DFT results

BaAg₂As₂ (I4/mmm, #139), on the lattice of BaPd2As2
functional: optB86b-vdW
DOS near EF (about ±0.2 eV): 0.328 states/eV per atom

YRu₂Si₂ (I4/mmm, #139), on the lattice of LaRu2Si2
functional: DFT-r2SCAN
DOS near EF (about ±0.2 eV): 0.450 states/eV per atom
polarization-averaged intraband plasma energy: 4.440 eV
in-plane Drude plasma frequency: 4.006 eV
unscreened plasma frequency along c: 5.200 eV
direction-averaged ρλ: 14.67 10⁻¹⁶ Ω m²
bulk resistivity × MFP, basal plane: 17.43 10⁻¹⁶ Ω m²

TaMo₃ (P4/mmm, #123), on the lattice of WMo3
functional: DFT-PBE
remark: doubtful
DOS near EF (about ±0.2 eV): 0.515 states/eV per atom
mean Fermi velocity ⟨vF⟩: 6.789 10⁵ m/s

MoVN₂ (P6̄m2, #187)
functional: optB86b-vdW
DOS near EF (about ±0.2 eV): 0.415 states/eV per atom
mean Fermi velocity ⟨vF⟩: 3.589 10⁵ m/s

AlGaNAs (Pmm2, #25)
functional: DFT-r2SCAN
DOS near EF (about ±0.2 eV): 0.122 states/eV per atom
polarization-averaged intraband plasma energy: 2.149 eV
direction-averaged ρλ: 52.17 10⁻¹⁶ Ω m²

Zr₂Ti₂NbN₅ (Immm, #71), at 16 GPa
functional: LAK
DOS near EF (about ±0.2 eV): 0.386 states/eV per atom

ZrTaSi₂ (R3̄m, #166)
functional: DFT-r2SCAN
DOS near EF (about ±0.2 eV): 0.540 states/eV per atom
mean Fermi velocity ⟨vF⟩: 4.546 10⁵ m/s
shear modulus (VRH average): 63.68 GPa
Hill-averaged Young's modulus: 165.7 GPa
elastic stiffness coefficient c11: 223.5 GPa
elastic stiffness coefficient c12: 78.48 GPa

ordered Ta₀.₅Nb₀.₅C (P6̄m2, #187)
functional: DFT-PBE
DOS near EF (about ±0.2 eV): 0.457 states/eV per atom
mean Fermi velocity ⟨vF⟩: 5.858 10⁵ m/s

niobium monocarbide (P6₃/mmc, #194)
functional: BLYP
DOS near EF (about ±0.2 eV): 0.518 states/eV per atom

CrB-type calcium monosilicide, +1.6% biaxial strain in the (001) plane
functional: optB86b-vdW
DOS near EF (about ±0.2 eV): 0.457 states/eV per atom
mean Fermi velocity ⟨vF⟩: 3.685 10⁵ m/s
E_strain: 4.269 meV per atom
mean in-plane normal stress in the tension-positive convention: 1.821 GPa

AgCd (Pm-3m), -2.4% uniaxial strain along [111]
functional: DFT-r2SCAN
DOS near EF (about ±0.2 eV): 0.238 states/eV per atom
mean Fermi velocity ⟨vF⟩: 16.02 10⁵ m/s
polarization-averaged intraband plasma energy: 9.344 eV
in-plane Drude plasma frequency: 9.301 eV
unscreened plasma frequency along c: 9.428 eV
direction-averaged ρλ: 9.025 10⁻¹⁶ Ω m²

LaZn (Pm3̄m, #221), at 4 GPa
functional: DFT-r2SCAN
DOS near EF (about ±0.2 eV): 0.932 states/eV per atom
mean Fermi velocity ⟨vF⟩: 4.548 10⁵ m/s

A15 V3Ge (Pm-3n), on the lattice of V3Si
functional: DFT-PBEsol
DOS near EF (about ±0.2 eV): 1.470 states/eV per atom
largest local spin magnetic moment μ_spin: 0.000 Bohr magnetons

niobium
functional: WC
DOS near EF (about ±0.2 eV): 1.499 states/eV per atom
mean Fermi velocity ⟨vF⟩: 5.683 10⁵ m/s
polarization-averaged intraband plasma energy: 9.386 eV
direction-averaged ρλ: 3.850 10⁻¹⁶ Ω m²
lab value: plasma energy 7.91 eV (from infrared Drude fit, optical), product of resistivity and mean free path 3.7 10⁻¹⁶ Ω m² (the empirical constant of Goodman and Kuhn)

YSc₂N₃ (P3̄m1, #164), -1.5% biaxial strain in the (0001) plane
functional: DFT-PBEsol
DOS near EF (about ±0.2 eV): 0.033 states/eV per atom
E_strain: 7.847 meV per atom
mean in-plane normal stress in the tension-positive convention: -6.860 GPa

PtAl (I41/amd)
functional: DFT-PBEsol
DOS near EF (about ±0.2 eV): 0.194 states/eV per atom
mean Fermi velocity ⟨vF⟩: 9.931 10⁵ m/s
polarization-averaged intraband plasma energy: 5.987 eV
in-plane Drude plasma frequency: 6.581 eV
unscreened plasma frequency along c: 4.571 eV
direction-averaged ρλ: 14.21 10⁻¹⁶ Ω m²